DFT results

gallium(II) telluride (GaTe) (space group R3m) by r2SCAN+rVV10 => phonon entropy at 50 K 13.4 J/(mol K), phonon entropy at 100 K 33.2 J/(mol K), phonon entropy at 200 K 61.8 J/(mol K), phonon entropy at 298 K 80.4 J/(mol K), phonon entropy at 600 K 114.6 J/(mol K), phonon entropy at 1000 K 139.8 J/(mol K) [experiment: GaTe (C2/m): standard entropy 85.4 J/(mol K) (298 K, calorimetry)]
Tl2MnBr5 (space group P4/mmm) by r2SCAN+U+rVV10 => energy above the convex hull 98 meV/atom, DOS(EF) 0.15 per eV per atom, bare electronic specific heat coefficient γ 2.88 mJ/(mol K²), calculated density 5.52 g/cm^3, ΔHf (incl. SOC) -0.846 eV per atom
TaSn (space group P213) by PBEsol => min. optical phonon freq. at Γ (imag. as negative) 72.89 1/cm, average linear thermal expansion coefficient at 300 K 8.366 10⁻⁶/K, thermodynamic Grüneisen parameter γth at 300 K 1.929, CP(T = 300 K) 49.22 J/(mol K), entropy at 298.15 K 77.00 J/(mol K)
orthorhombic palladium diselenide (PdSe2) (space group Pbca) by r2SCAN+rVV10 => 300 K volume 21.76 A^3/atom, density at 300 K 6.73 g/cm^3, Cp(300 K) 71.1 J/(mol K), specific heat c at T = 300 K 0.269 J/g·K [experiment: volume 21.20 Å³/atom (diffraction), density 6.77 g/cm³ (distorted pyrite-type orthorhombic)]
Nb5WMn4 (110) surface (space group P4/mmm), 4.3 Å film by PBEsol+DMFT => coefficient of the T-linear term in the electronic heat capacity 39.44 mJ/(mol K²)
ScMn2 (space group Fd-3m), on the lattice of HoMn2 by PBEsol+DMFT => coefficient of the T-linear term in the electronic heat capacity 20.979 mJ/(mol K²)
Ca3Bi2Sb (space group P63/mcm) by r2SCAN+rVV10 => energy above the convex hull 11 meV/atom, energy of cohesion 3.41 eV per atom, DOS(EF) 0.27 per eV per atom, bare electronic specific heat coefficient γ 3.78 mJ/(mol K²), calculated density 5.45 g/cm^3, ΔHf (incl. SOC) -0.978 eV per atom
CaLa2MgFe (space group P4/mmm) by r2SCAN => energy above the convex hull 224 meV/atom, energy of cohesion 3.10 eV per atom, DOS(EF) 0.63 per eV per atom, bare electronic specific heat coefficient γ 7.35 mJ/(mol K²), calculated density 4.24 g/cm^3
Sc3Ru2Co (010) surface (space group Cmmm), 6.6 Å film by PBEsol+DMFT => coefficient of the T-linear term in the electronic heat capacity 29.172 mJ/(mol K²)
Ag4Au4Al (space group I4/mmm) by r2SCAN => energy above the convex hull 37 meV/atom, energy of cohesion 3.31 eV per atom, DOS(EF) 0.27 per eV per atom, bare electronic specific heat coefficient γ 5.67 mJ/(mol K²), calculated density 13.46 g/cm^3, ΔHf (incl. SOC) -0.119 eV per atom
SrGd2O4 (space group Pnma) by r2SCAN => phonon entropy at 50 K 14.7 J/(mol K), phonon entropy at 100 K 51.8 J/(mol K), phonon entropy at 200 K 123.2 J/(mol K), phonon entropy at 298 K 179.2 J/(mol K), phonon entropy at 600 K 291.2 J/(mol K), phonon entropy at 1000 K 378.0 J/(mol K)
Li18ZnNi3Mn4(CO3)8F18 (space group P3) by harmonic phonons (r2SCAN, with PBEsol+U's Born charges) => vibrational entropy S_vib at 298 K (r2SCAN) 1231 J/(mol K), harmonic heat capacity CV at 298 K (r2SCAN) 1322 J/(mol K), r2SCAN wavenumber of the highest optical mode at Γ excluding the non-analytical term 1418 1/cm, largest imaginary phonon frequency (r2SCAN, given as negative, 0 if none) 0 1/cm, softest optical mode frequency at the Γ point (r2SCAN, negative for an unstable mode) 31 1/cm, average phonon frequency (r2SCAN) 461 1/cm